Simulation summary

Within DFT-r2SCAN, Sr2Pt4Ga3Sn (P-4m2) is found to have an unscreened Drude plasma frequency ħω_p of 4.44 eV, a lowest bare plasma energy over all polarisations of 2.83 eV, an energy of the lowest plasmon mode of 12.75 eV, a localized surface plasmon resonance quality factor −ε1/ε2 at 633 nm of 0.63, a solar absorptivity of the opaque material of 33 % and a visible transmittance T_vis at a film thickness of 10 nm of 32 %.
ZnCo₃Fe₈O₁₆ (Cm) was studied in r²SCAN+U, where its shear modulus μ equals 72 GPa and its Young's modulus E equals 192 GPa.
Sc₃Cu₉Ga₂ (Immm) was studied in DFT-r2SCAN, where its average Bader volume per Sc atom equals 11.4 Å^3, its average Bader volume per Cu atom equals 15.4 Å^3 and its average Bader volume per Ga atom equals 15.6 Å^3.
Within r²SCAN+SOC, Bi2ScO4Cl (P4/mmm) is found to have a r2SCAN band gap with spin-orbit coupling of 1.90 eV.
Within DFT-r2SCAN, Y₄Ni₂AlGe₄ (C2/m) is found to have an EFG Vzz (Ni) of -2.31 ×10²¹ V/m², an EFG asymmetry parameter η at the Ni site of 0.42, a magnitude of e²qQ/h at the Ni site of 9.03 MHz, a highest zero-field quadrupole resonance frequency of the Ni nuclei of 4.65 MHz, an EFG Vzz (Al) of -1.57 ×10²¹ V/m² and an EFG asymmetry parameter η at the Al site of 0.62.
NbSn2S3Se3 (P3m1) was studied in r²SCAN+rVV10, where its electronic density of states near the Fermi level (within about 0.4 eV) equals 0.230 states/eV per atom.
Within DFT-r2SCAN, Ti2PdAl (Cmmm) is found to have an ε2^inter(3 eV) of 13 and an ε2^inter(5 eV) of 8.1.
La₂NiCuBi₄ (P4̄m2) was studied in r²SCAN+rVV10, where its mean Bader charge on lanthanum atoms equals 1.45 e, its mean Bader charge on nickel atoms equals -0.37 e, its mean Bader charge on copper atoms equals -0.19 e and its mean Bader charge on bismuth atoms equals -0.59 e.
ScRh2Si (Cmcm) was studied in DFT-r2SCAN, where its abs. cross section per particle volume (small sphere in water, 400–700 nm) equals 14 μm²/μm³ and its abs. cross section per particle volume (small sphere in water, 700–1350 nm) equals 6.9 μm²/μm³.
NaLi₃Zn₄F₁₂ (Im3̄) was studied in DFT-HSE06, where its calculated minimum direct energy gap equals 6.66 eV and its calculated Eg^SOC equals 6.59 eV.
SrAg₂F₈ (I422) was studied in DFT-HSE06, where its electronic part of the relative permittivity (εel) equals 2.44, its refractive index (RI) equals 1.56, its birefringence magnitude equals 0.064, its optical reflectivity at photon energies below Eg equals 0.048 and its high-frequency polarizability α∞ equals 13.5 Å³ per formula unit.
Within DFT-r2SCAN, RuSi4P4 (P1) (remark: signs depend on the cell's orientation) is found to have a piezoelectric strain constant d11 of 1.3 pC/N, a piezoelectric strain constant d12 of 0.1 pC/N, a piezoelectric strain constant d13 of -0.7 pC/N, a piezoelectric strain constant d14 of 0.0 pC/N, a piezoelectric strain constant d15 of 0.3 pC/N and a piezoelectric strain constant d16 of -0.3 pC/N.
A random alloy of TiCu0.75Ir0.25Si (Pnma) was studied in DFT-r2SCAN, where its atomic volume equals 13.8 A^3/atom.
Within DFT (LDA), SnTe₂ (tin ditelluride) (P6₃mc) (-3% uniaxial strain along [0001]) is found to have a calculated bandgap of 0.00 eV.
Within DFT-r2SCAN, Yb₄YO(BO₃)₃ (Cm) is found to have a B 2p electron count per atom (filled states) of 1.1, an occupied B 2p band center relative to the valence band maximum of -9.05 eV, an O 2p electron count per atom (filled states) of 4.9 and an occupied O 2p band center relative to the valence band maximum of -7.24 eV.
Within DFT-HSE06, Na₇U₅Si₄O₂₄ (P1̄) is found to have a maximum magnitude of the atomic-sphere moment μ(U) of 0.89 μ_B.
Mn₂RhGe (I4̄m2) was studied in DFT-r2SCAN, where its magnetization M equals 0.00 Bohr magnetons per atom.
Within HSE06+SOC, electrons as charge carriers in Sr₂Al₂GeO₇ (P2₁) is found to have an absolute Seebeck coefficient S(T = 900 K) at doping level N = 1e+18 cm⁻³ of -531 μV/K, an absolute Seebeck coefficient S(T = 900 K) at doping level N = 1e+19 cm⁻³ of -334 μV/K and an absolute Seebeck coefficient S(T = 900 K) at doping level N = 1e+20 cm⁻³ of -154 μV/K.
Within DFT-PBEsol, YNiAl (Pnma) is found to have a ΔHf of -0.61 eV per atom.
Within HSE06+D3, MoSe₂ (molybdenum diselenide) (P6̄m2) (at 1 GPa) is found to have a calculated bandgap of 1.75 eV. Experimentally, MoSe2 (P-6m2) has an optical gap of 1.64 eV (film, 1 layer, 12 K, micro-photoluminescence).
La₂NiVO₆ (R3̄) was studied in DFT-r2SCAN (remark: not the ground state), where its magnetization M equals 0.30 Bohr magnetons per atom.
Within r²SCAN+rVV10, the (201) surface of Tl₂CO₃ (thallium carbonate) (C2/m) (Tl termination above O) is found to have a displacement of surface thallium atoms away from the middle of the slab of 0.01 Å.
Within DFT-PBEsol, Si₄GeSn₃ (R3) is found to have a ΔHf of 0.23 eV per atom.
Within r²SCAN+rVV10, SrCaSe₂ (R3̄m) is found to have a hull distance of 10 meV per atom, an E_coh of 4.74 eV per atom and a mass density of 4.23 g cm⁻³.